First-principles data

When Sc2Te3 (Fddd) is calculated with PBEsol, the cell volume per atom is 28.6 Å^3/atom. In experiments on it, the volume is 29.41 Å³/atom (298 K, diffraction).

When electrons in Cu2S (P43212) is calculated with r2SCAN+SOC (remark: The undoped crystal's own electrons and holes change the coefficient by 10 μV/K or more up to 10¹⁸ per cm³ at 900 K, and the second set's often at heavier doping and lower temperature too. Those values hang on the gap, and on giving electrons and holes the same relaxation time. r2SCAN usually makes a gap too narrow), the thermoelectric power (TEP) at 300 K with doping of 1e+18 per cubic centimetre is -333 uV/K, the thermoelectric power (TEP) at 300 K with doping of 1e+19 per cubic centimetre is -152 uV/K and the thermoelectric power (TEP) at 300 K with doping of 1e+20 per cubic centimetre is -50 uV/K.

We ran r2SCAN on ZrSnO4 (I-4m2) (+2.4% biaxial strain in the (001) plane) and found that its cell volume per atom is 14.4 Å^3/atom.

When Zr3TaSi4Te4 (I4mm) is calculated with rVV10, the near-Fermi-level density of states (DOS, window half-width ≈ 0.4 eV) is 0.305 states/eV per atom, the G_Hill is 35.88 GPa, the Hill-averaged Young's modulus is 87.69 GPa, the highest Γ-point phonon frequency of the simulation cell is 342.3 cm⁻¹ and the Poisson's ratio νH in the Hill approximation is 0.222.

We ran PET-OMat-S (machine-learned potential) on Sc3Pd (Cmcm) and found that its cell volume per atom is 21.9 Å^3/atom.

We ran PBEsol+DMFT on Mn2AlInN (P4/mmm) and found that its maximum PM-phase persistent d-shell moment is 2.749 Bohr magnetons and its highest instantaneous on-site magnetic moment of the d electrons is 3.107 Bohr magnetons.

When a Pt_{Si} center (site 1 of 2) in silicon dioxide (SiO2) (P2_12_12_1) (6.25% Pt substitution) is calculated with DD-PBE0, the theoretical energy separation between the highest filled and lowest empty states is 4.734 eV, the net spin magnetization integrated over the cell is 2 Bohr magnetons and the largest single-site spin moment (m_max) is 0.930 Bohr magnetons.

When Mg4Au (I4/m) is calculated with r2SCAN, the Au-5d N(EF) per eV per Au atom is 0.046.

We ran LDA on Al8C2S7O (Cm) and found that its theoretical band-gap energy is 1.81 eV.

When PdAg3 (Pm-3m) is calculated with r2SCAN, the Pd-4d N(EF) per eV per Pd atom is 0.18 and the Ag-4d N(EF) per eV per Ag atom is 0.056.

When free holes in Ba2SrS3 (Immm) is calculated with HSE06+SOC, the thermoelectric power (TEP) at 600 K with doping of 1e+18 per cubic centimetre is 718 uV/K, the thermoelectric power (TEP) at 600 K with doping of 1e+19 per cubic centimetre is 520 uV/K, the thermoelectric power (TEP) at 600 K with doping of 1e+20 per cubic centimetre is 329 uV/K and the thermoelectric power (TEP) at 600 K with doping of 1e+21 per cubic centimetre is 171 uV/K.

When KMnCuAs2 (I-4m2) is calculated with HSE06, the theoretical energy gap for one spin direction is 1.83 eV.

We ran r2SCAN on NbGaSi (Cmcm) and found that its Nb-4d N(EF) per eV per Nb atom is 0.50, its Ga-4s N(EF) per eV per Ga atom is 0.003, its Ga-4p N(EF) per eV per Ga atom is 0.086 and its Si-3p N(EF) per eV per Si atom is 0.044.

When calcium silicofluoride (CaSiF6) (R-3) is calculated with PBEsol, the lowest optical phonon frequency at Γ (imaginary shown as negative) is 54.87 cm⁻¹, the average high-frequency dielectric constant is 1.904, the static refractive index n(0) averaged over directions is 1.380 and the signed birefringence (nε − nω) is 0.002.

When LaAuO3 (P2_1/m) is calculated with r2SCAN, the effective mass of holes at an angle of 7° to [101] is 1.4 m_e, the mh* along b is 1.9 m_e and the effective mass of holes at an angle of 21° to [10−1] is 6.3 m_e.

We ran PET-OMAD-S+D3(BJ) (machine-learned potential) on a 2D form of ordered InSe0.5S0.5 (bilayer, parallel stacking, S over Se) and found that its binding energy per unit area between the two layers is 0.300 J/m².

When electron transport in TiSn3O8 (Immm) is calculated with HSE06+SOC, the thermoelectric power (TEP) at 300 K with doping of 1e+18 per cubic centimetre is -522 uV/K, the thermoelectric power (TEP) at 300 K with doping of 1e+19 per cubic centimetre is -328 uV/K, the thermoelectric power (TEP) at 300 K with doping of 1e+20 per cubic centimetre is -157 uV/K and the thermoelectric power (TEP) at 300 K with doping of 1e+21 per cubic centimetre is -55 uV/K.

We ran r2SCAN on ordered Mg0.25Zn0.75O (Pmn2_1) and found that its conduction-band Fröhlich electron–phonon coupling constant is 0.974, its polaron binding energy for electrons is 72 meV, its e⁻ polaron eff. mass is 0.31 m_e, its hole–LO-phonon Fröhlich coupling αh is 2.96, its binding energy of the hole polaron is 225 meV and its polaron mass for holes is 4.9 m_e.

We ran MACE-MPA-0 (machine-learned potential) on a Ga_{In} (q = 0) center in In2Ga2Al3Sb7 (Imm2) (28-atom supercell, elemental reference states) and found that its energy of formation is -0.09 eV.

We ran r2SCAN+rVV10 on KMnSb (P4/nmm) and found that its rigidity modulus is 17.1 GPa, its Young's modulus E is 42.7 GPa, its Poisson's ratio ν is 0.25, its density ρ is 4.13 g/cm3, its bulk modulus (K) is 28.1 GPa and its universal elastic anisotropy index is 0.78.

When NaInSe2 (R-3m) (absolute temperature 300 K) is calculated with r2SCAN, the median mean free path of heat-carrying phonons is 6.3 nm, the median vg of heat-carrying phonons is 1.8 km/s and the median phonon scattering time for heat-carrying modes is 3.8 ps.

We ran r2SCAN on the (10-10) facet of NiNb4S8 (P6_3/mmc) (top layer 2 Nb, then 4 S) and found that its outward displacement of the outermost Nb atoms relative to the slab centre is -0.30 angstrom.

When Cmcm ZrSi(010) on R-3m CuRhO2(01-12) is calculated with r2SCAN+rVV10 with HSE06 band edges (remark: this method failed a lab check: a barrier's change between two metals on one substrate), the barrier height ΦBn is 1.18 eV and the barrier height ΦBp is 1.11 eV.

We ran r2SCAN with HSE06 band edges on a N_{S} center in wurtz-stannite Cu2CdSiS4 (site 2a: 0 0.71 0.34) (remark: further charges may be stable) and found that its charge-state transition level (-/0) referenced to the VBM is 0.65 eV and its charge-state transition level (-/0) under the CBM is 1.68 eV.